Computed values

Formula, Symmetry, System, Theory, Remark, Result, experimental value
cesium gold telluride CsAuTe3, C2/c, -, r2SCAN, doubtful, mean electronic relative permittivity 8.802; long-wavelength refractive index (mean over directions) 2.967, -
TaSi2, Cmcm, -, PET-OMAD-S (machine-learned potential), doubtful: it relaxed to a cell whose proportions differ from the given one's by over 8%, volume 14.6 Å³/atom, TaSi2 (P6422): volume 14.47 Å³/atom (diffraction)
rubidium potassium vanadium sulfide Rb2KVS4, Pmmn, -, r2SCAN+SOC, -, valence spin splitting 0.00 meV; valence spin splitting coefficient α 0.00 eV Å; conduction spin splitting 0.00 meV; conduction spin splitting coefficient α 0.00 eV Å, -
ordered Nb4CuAl0.5In0.5, P422, -, AM05, -, density of states within about 0.4 eV of the Fermi level 0.882 states/eV per atom, -
barium platinum fluoride Ba2PtF6, Cmce, -, r2SCAN, -, electron effective mass 16.00 m_e, -
CaBi2Te4, R-3m, at 300 K, r2SCAN+rVV10, -, median speed (heat carriers along the best direction) 1.0 km/s; median lifetime (heat carriers along the best direction) 19 ps, -
MgCoTeO6, P-31c, -, r2SCAN+U, -, shear modulus 75.7 GPa; Young's modulus 192 GPa; Poisson ratio 0.27; density 5.37 g/cm³; hydrostatic bulk modulus 129 GPa; universal anisotropy index 0.44, -
Mg11InSe8S4, P1, NSP calculation, HSEsol, -, calculated band gap 1.37 eV, -